{"compound": "face-centered cubic Pt", "system": "at 5 GPa", "method": "GFN1-xTB (tight binding)", "volume [Å³ per atom]": 16.9, "experiment": "Pt (Fm-3m) at ambient pressure: volume 15.09 Å³/atom (diffraction)"}
{"compound": "RbScSe2", "space_group": "R-3m", "method": "r2SCAN+rVV10", "volume [Å³ per atom]": 27.2}
{"compound": "Zr2Mg2Se3S2", "space_group": "P-3m1, No. 164", "method": "PBE", "volume [Å³ per atom]": 22.6}
{"compound": "AcCs3Br6", "space_group": "P21/c, No. 14", "method": "PBE", "volume [Å³ per atom]": 49.6}